Computed values

compound; space group; system; method; remark; result; observed
C16H9ClO4; P-1; -; r²SCAN+rVV10; -; "shortest C–H distance 1.08 Å; shortest C–O distance 1.21 Å; nearest-neighbour C–C distance 1.35 Å; shortest C–Cl distance 1.73 Å"; -
Ra2SrOsO6; I4/m; -; r²SCAN; -; "mean atoms-in-molecules (AIM) charge on Ra 1.63 e; mean atoms-in-molecules (AIM) charge on Sr 1.57 e; mean atoms-in-molecules (AIM) charge on Os 2.56 e; mean atoms-in-molecules (AIM) charge on O -1.23 e"; -
Bi₃Sr₈SbTe₂; P1, no. 1; -; r²SCAN+rVV10; -; "shear modulus μ 22 GPa; elastic modulus (E) 54 GPa"; -
barium germanide Ba₃Ge₄; Immm, no. 71; -; PBEsol; -; cell volume per atom 29 Å3/atom; Ba3Ge4 (Cmmm): volume = 31.12 Å³/atom (diffraction)
tetragonal YSi₂(001)/rhombohedral CuInO₂(11-20); -; -; r²SCAN+rVV10; this method failed a lab check: work of separation; work of separation W_sep 1.55 J m-2; -
nickel aluminum germanide Ni₃AlGe; P-1, no. 2; -; r²SCAN; -; D(E_F) 0.32 per eV per atom; -
NbVPt2; P4/mmm; -; PBEsol; -; bulk modulus 262 GPa; -
monoclinic hafnium dioxide; P2₁/c, no. 14; Mg atom occupying a Hf lattice site complexed with a Nb atom occupying a Hf lattice site; HSE06; shallow levels aren't counted; lowest charge at which the defect is stable -3 e; -
vacancy-ordered double perovskite Cs2TeBr6; Fm-3m; -; r²SCAN+rVV10; -; "phonon cut-off frequency ν_max 220 cm-1; highest zone-centre LO frequency 220 cm-1; average phonon frequency ⟨ω⟩ 85 cm-1; Debye temperature Θ_D based on the mean phonon frequency ⟨ω⟩ 164 K; width of the widest forbidden frequency range between phonon bands 56 cm-1; vibrational energy at 0 K 15.9 meV/atom"; -
scandium aluminum fluoride Sc₂AlF₉; P-3m1, no. 164; biaxially strained by -1.6% in the (0001) plane; r²SCAN+D3(BJ)-ATM; without LO-TO splitting; highest Γ-point phonon frequency 720 cm-1; -
Fe5Co6Al; Immm; -; r²SCAN; metallic, and in good metals electrons carry most of the heat; "bulk/shear modulus ratio 1.64; compressional wave velocity 6.75 km/s; sound velocity v_T (shear mode) 3.91 km/s; mean sound speed 4.34 km/s; Debye temperature θ_D 573 K; glass limit of κ_lat 1.6 W/mK"; -
intermetallic TiNiAg; I4mm, no. 107; -; r²SCAN; -; total magnetic moment per atom 0.0 μB per atom; -
K3Au5Tl; Imma; -; r²SCAN; -; "reflectance at a wavelength of 450 nm 51 %; reflectance at a wavelength of 550 nm 50 %; reflectance at a wavelength of 633 nm 55 %; reflectance at a wavelength of 650 nm 55 %"; -
intermetallic GdPdIn₂; Cmcm, no. 63; -; r²SCAN; -; "shortest Pd–In distance 2.75 Å; shortest Gd–Pd distance 2.98 Å"; -
zinc-blende ZnSe; F-43m; -; r²SCAN; -; "bandgap temperature coefficient dE_g/dT at 300 K -0.45 meV/K; ΔE_g(ZPR) -78 meV; band gap renormalization at 300 K -173 meV; change in band gap from 0 to 300 K -95 meV; average electronic contribution to the dielectric constant 6.40"; electronic permittivity = 5.75 (zinc blende)
sodium scandium chromium telluride Na₃Sc₃CrTe₈; R-3m, no. 166; -; r²SCAN+rVV10; -; DOS at the Fermi level (SOC included) 0.18 per eV per atom; -
barium indium rhodium oxide Ba₂InRhO₆; Fm-3m, no. 225; -; r²SCAN; -; maximum oxygen nuclear quadrupole resonance (NQR) frequency 2.11 MHz; -
CaScGe; P4/nmm; -; r²SCAN; -; "interband contribution to ε_2 at 0.5 eV 8.1; interband contribution to ε_2 at 0.75 eV 7.3; interband contribution to ε_2 at 1 eV 9.0; interband contribution to ε_2 at 1.25 eV 7.1; interband contribution to ε_2 at 1.5 eV 7.2; interband contribution to ε_2 at 2 eV 18"; -
tetragonal Sn(101)/tetragonal ZrH₂(112), coincidence cell 3; -; -; r²SCAN+rVV10; -; "work of separation W_sep 1.67 J m-2; shortest film–substrate distance 2.59 Å; contact potential difference Φ(Sn) − Φ(ZrH₂) 0.890 eV"; -
Li₂H₃IO₆; Cm, no. 8; -; r²SCAN+D4; -; cell volume per atom 9 Å3/atom; -
copper beryllium cobalt oxide CuBe₃CoO₅; R3m, no. 160; temperature: 300; r²SCAN+U; -; c-axis lattice thermal conductivity at 300 K from the Boltzmann transport equation with r2SCAN+U 40.95 W/mK; -
yttrium titanium oxide YTiO₃; Cc, no. 9; -; r²SCAN+U and HSE06; -; "C44 89.7 GPa; C55 98.8 GPa; C66 64.4 GPa; C15 -11.9 GPa; C25 0.3 GPa; C35 -5.6 GPa"; -
MnInTeO6; Pc; -; r²SCAN+U and HSE06; -; "C11 214 GPa; C12 136 GPa; C13 150 GPa; C22 210 GPa; C23 146 GPa; C33 358 GPa"; -
VAs₂O₇; P2₁, no. 4; -; r²SCAN+U and HSE06; -; "C11 155 GPa; C12 38.3 GPa; C13 45.2 GPa; C22 81.4 GPa; C23 54.7 GPa; C33 81.8 GPa"; -